Calculated properties

Compound & Symmetry & Case & Functional & Remark & Result \\
\hline
PdNiBa$_2$ & R3m & - & r²SCAN + spin-orbit coupling & - & μ$_{orb}$ of Pd (spins ∥ [110]) 0.004 μ_B \\
Ag$_2$BaGeS$_4$(100) (I$\bar{4}$2m) on a BaO$_2$(110) (I4/mmm) substrate & - & - & r²SCAN+rVV10 & - & W$_{sep}$ 0.277 J/m²; d$_{min}$ (film–substrate) 3.30 angstrom; interface dipole 0.660 eV \\
MoTiGe$_2$Si$_2$ & Amm2 & +2% uniaxial deformation along [001], cell otherwise fixed & DFT (r2SCAN) & without LO-TO splitting & highest-frequency Γ mode without LO–TO splitting 329 cm-1 \\
AlGeP & P3m1 & - & hybrid DFT (HSE06) & - & theoretical minimum direct band gap 1.75 eV; theoretical fundamental gap including spin–orbit effects 1.18 eV; mass per unit volume 3.38 g/cm^3; energy relative to the most stable decomposition products 63 meV atom⁻¹ \\
Ga$_2$ZnCuCa & I$\bar{4}$m2 & - & DFT (r2SCAN) & - & reflectance (λ = 450 nm) 46 %; reflectance (λ = 550 nm) 57 %; reflectance (λ = 633 nm) 61 %; reflectance (λ = 650 nm) 61 % \\
α-GdB$_3$O$_6$ & - & - & an estimate of Ce³⁺'s light (PBEsol ΔSCF and a learned potential's force constants) & - & estimated Stokes shift for trivalent cerium 0.27 eV; estimated FWHM of each of the two Ce³⁺ emission bands at 300 K 215 meV \\
PuTm$_3$Cs$_3$S$_8$ & R$\bar{3}$m & - & hybrid DFT (HSE06) & 4f levels left out & theoretical minimum direct band gap 2.08 eV \\
Ca3MnO4 & Pmmm & - & r²SCAN + spin-orbit coupling & - & magnetocrystalline anisotropy K 0.043 MJ/m³; magnetic anisotropy energy (MAE) 0.028 meV per magnetic atom \\
GeB$_3$ & Imma & - & DFT (r2SCAN) & - & vibrational frequency with the highest IR intensity 901 cm-1; intensity of the strongest infrared line 220 km/mol; total IR intensity 537 km/mol; frequency of the highest polar LO mode 1050 cm-1 \\
VIn$_3$Na$_3$Cl$_8$ & R$\bar{3}$m & - & r²SCAN+U+rVV10 & - & electron effective mass in the ab plane 0.58 m0; c-axis electron effective mass 0.77 m0 \\
Co(H3PO4)2(H2PO4)2 & P-1 & - & r²SCAN+U+rVV10 & - & θ$_{CW}$ -2.6 K \\
BaCu2GeS4 & P3121 & self-trapped hole & DFT (r2SCAN) & no self-trapped carrier was found & polaron stabilization energy 0.00 eV \\